Computed values

AlMg₁₆Ba₂ [R3m, No. 160]
functional: r2SCAN meta-GGA
remark: metallic, and in good metals electrons carry most of the heat
electronic contribution to the thermal conductivity at 300 K (Wiedemann–Franz law): 19 W/(m·K)
bulk/shear modulus ratio: 1.32
longitudinal wave velocity: 5.39 km/s
transverse sound velocity: 3.31 km/s
average acoustic velocity: 3.65 km/s
ΘD: 366 K
amorphous limit of the lattice thermal conductivity: 0.76 W/(m·K)

polar orthorhombic hafnium(IV) oxide, Ar diffusing interstitially, net charge 0
functional: HSE06 hybrid DFT
remark: r2SCAN's value in the smaller cell, where this and the later corrections are taken, differs from the larger cell's by 0.24 eV; this method missed its lab check
migration barrier along [1 0 0]: 1.59 eV

Ni4TiGeO8 [F-43m], at 300 K
functional: r2SCAN+U
50% thermal conductivity accumulation frequency: 75 cm-1
90% thermal conductivity accumulation frequency: 173 cm-1

AgSr₂O₂Br [R3̄m, No. 166], Hg dopant on an Ag site (HgAg), 1 in every 4 substituted
functional: DFT-LDA
computed largest energy gap near the Fermi level: 1.649 eV
computed occupied-unoccupied gap: 0.026 eV

GaCo₂Ta₂Sb [I4̄2d, No. 122]
functional: r2SCAN meta-GGA
C11: 340 GPa
C12: 114 GPa
C13: 113 GPa
C33: 337 GPa
C44: 97.1 GPa
C66: 98.8 GPa

NaLuS2 [R-3m], interstitial S
functional: r2SCAN with HSE06 band edges
luminescence band width at 300 K for capture of an electron by the defect with charge +1: 0.41 eV

rutile GeO2 [P42/mnm]
functional: r2SCAN+SOC
r2SCAN band gap with spin-orbit coupling: 2.52 eV
lab value: band gap 4.68 eV (rutile, 10 K, optical absorption)

VCuRbTe₃ [P2₁/m, No. 11]
functional: r2SCAN+rVV10
magnitude of the V spin magnetic moment with spin-orbit coupling: 1.86 Bohr magnetons

La₄N₂Se₃ [C2/c, No. 15], (1 0 1) surface plane, outermost layer N, subsurface LaSe, from the bulk band edges
functional: r2SCAN+rVV10
surface ionization potential: 4.41 eV

LaBa₃H₈ [Pm3̄m, No. 221]
functional: r2SCAN meta-GGA
ρ_calc: 4.04 g/cc
energy relative to competing phases: 52 meV/atom
cohesive energy per atom: 3.00 eV per atom
density of states at the Fermi energy: 0.24 per eV per atom

Sr4GeTe5 [I4]
functional: r2SCAN+rVV10
highest lattice vibrational frequency: 177 cm-1
highest zone-centre LO frequency: 177 cm-1
⟨ωph⟩: 96 cm-1
TD derived from the average phonon frequency: 184 K
largest phonon DOS gap: 0 cm-1
zero-point energy: 17.8 meV/atom

SrCdB2O5 [C2/c]
functional: HSE06 hybrid DFT
computed minimum direct energy gap: 5.10 eV
computed fundamental gap including spin–orbit effects: 5.10 eV

NiMo3S4 [P-1]
functional: r2SCAN meta-GGA
Vzz(Ni): -6.08 ×10²¹ V/m²
asymmetry parameter η of the Ni EFG tensor: 0.52
Ni quadrupolar coupling constant CQ (absolute value): 23.8 MHz
frequency of the uppermost Ni NQR line: 12.4 MHz

magnesium germanium nitride [Cm, No. 8], vacancy on the Ge sublattice (VGe), Wyckoff position 2a (0.75, 0, 0.27)
functional: HSE06 hybrid DFT
remark: further charges may be stable
(+2/+1) defect level above the top of the valence band: 0.21 eV
(+2/+1) defect level below the bottom of the conduction band: 2.54 eV
(+1/0) defect level above the top of the valence band: 0.48 eV
(+1/0) defect level below the bottom of the conduction band: 2.28 eV
(0/-1) defect level above the top of the valence band: 1.86 eV
(0/-1) defect level below the bottom of the conduction band: 0.90 eV

dimagnesium plumbide [Fm3̄m, No. 225], electron transport
functional: r2SCAN+SOC
remark: The undoped crystal's own electrons and holes change the coefficient by 10 μV/K or more up to 10²⁰ per cm³ at 300 K, up to 10²⁰ at 600 K and up to 10²⁰ at 900 K, and the second set's often at heavier doping and lower temperature too. Those values hang on the overlap, and on giving electrons and holes the same relaxation time. r2SCAN can close a real gap. HSE06 gives these bands no gap
S at carrier concentration 1e+18 cm⁻³ and T = 300 K: -61 uV/K
S at carrier concentration 1e+19 cm⁻³ and T = 300 K: -64 uV/K
S at carrier concentration 1e+20 cm⁻³ and T = 300 K: -76 uV/K
S at carrier concentration 1e+21 cm⁻³ and T = 300 K: -42 uV/K

GeTe2 [P-3m1]
functional: r2SCAN+rVV10
atomic volume: 27.1 Å³ per atom

CZSiS [Pc, No. 7]
functional: r2SCAN meta-GGA
dNN(Si–S): 2.14 angstrom
dNN(Cu–S): 2.28 angstrom
dNN(Zn–S): 2.32 angstrom

SrP₃ [C2/m, No. 12], vacancy on the Sr sublattice (VSr), 4i site at (0.04, 0, 0.24), under the growth conditions most favorable for the defect
functional: r2SCAN with HSE06 band edges
remark: further charges may be stable
defect formation energy of the -2 charge state for EF at the valence band edge: 1.91 eV

C₉H₆O [P2₁2₁2₁, No. 19]
functional: r2SCAN+rVV10 shifted to the HSE06 gap
refractive index na at 589 nm: 1.55
refractive index along the b axis at 589 nm: 1.87
refractive index at 589 nm for light polarized along c: 2.53

Au₂Ge₃ [P6₃/mmc, No. 194]
functional: r2SCAN meta-GGA
real part of the dielectric constant at a wavelength of 633 nm: -21
ε″(633 nm): 25

FrRb2I3 [P-3m1]
functional: r2SCAN+rVV10
average net Bader charge per Fr atom: 0.81 e
average net Bader charge per Rb atom: 0.83 e
average net Bader charge per I atom: -0.82 e

ScAcF₆ [R3̄m, No. 166], at 8 gigapascals
functional: r2SCAN+D3(BJ)-ATM+SOC
computed direct band gap: 7.309 eV

V₃B₄ [P4̄m2, No. 115]
functional: phonons alone in r2SCAN, at 300 K
mean free path of conduction electrons at 300 K with the r2SCAN meta-GGA: 12.8 nm

ScAm6O12 [R-3]
functional: r2SCAN meta-GGA
remark: metallic, and in good metals electrons carry most of the heat
bulk/shear modulus ratio: 2.49
longitudinal wave velocity: 4.86 km/s
transverse sound velocity: 2.48 km/s
average acoustic velocity: 2.78 km/s
ΘD: 341 K
amorphous limit of the lattice thermal conductivity: 0.93 W/(m·K)

ordered Hf₀.₅Zr₀.₅O₂ [Pc, No. 7], complex formed by an Y dopant on a Hf site and a La dopant on a Zr site (YHf–LaZr), atomically ordered alloy
functional: r2SCAN meta-GGA
remark: the host may rearrange around La_Zr–Y_Hf(+1); the host may rearrange around La_Zr(+1)
Eb (La(Zr)⁺¹ + Y(Hf)⁰ → (La(Zr)-Y(Hf))⁺¹, isolated defects minus complex): 0.38 eV

ScY₂Te₄ [C2/m, No. 12]
functional: r2SCAN meta-GGA
bulk modulus K: 42 GPa

Ta2Ni3CuAl2 [Pn-3m]
functional: r2SCAN meta-GGA
ρ_calc: 10.27 g/cc
energy relative to competing phases: 57 meV/atom
cohesive energy per atom: 5.49 eV per atom
density of states at the Fermi energy: 0.38 per eV per atom

gadolinium fluoride sulfate [Pnma, No. 62]
functional: r2SCAN meta-GGA
hull distance: 0.0 meV/atom
cohesive energy per atom: 5.45 eV per atom
ρ_calc: 4.72 g/cc

rock-salt columbium carbide [Fm3̄m, No. 225]
functional: PBE+D3
E_form: -0.59 eV per atom
lab value: formation enthalpy -33.2 kcal/mol (298 K)

PbAg₂F₆ [P1̄, No. 2]
functional: r2SCAN+rVV10
Vzz(Ag): -10.5 ×10²¹ V/m²
asymmetry parameter η of the Ag EFG tensor: 0.52
Vzz(Pb): -21.9 ×10²¹ V/m²
asymmetry parameter η of the Pb EFG tensor: 0.46

Co₄PrB [P6/mmm, No. 191]
functional: r2SCAN meta-GGA
CIELAB lightness L*: 80
CIELAB a*: 0.00
CIELAB b*: 3
CIE 1976 a,b chroma: 3

Ni₂Pt₃Fe₂ [Cm, No. 8]
functional: PBEsol+DMFT
largest long-lived d-shell local moment in the paramagnetic state: 2.719 Bohr magnetons
largest instantaneous d-shell magnetic moment: 2.892 Bohr magnetons